Rhenium
Electron affinity: 0.060 eV

Osmium
Electron affinity: 1.08 eV

Iridium
Electron affinity: 1.56 eV

Platinum
Electron affinity: 2.13 eV

Gold
Electron affinity: 2.31 eV

Mercury
Electron affinity: no stable anion

Thallium
Electron affinity: 0.32 eV

Lead
Electron affinity: 0.36 eV

Bismuth
Electron affinity: 0.94 eV

Astatine
Electron affinity: 2.42 eV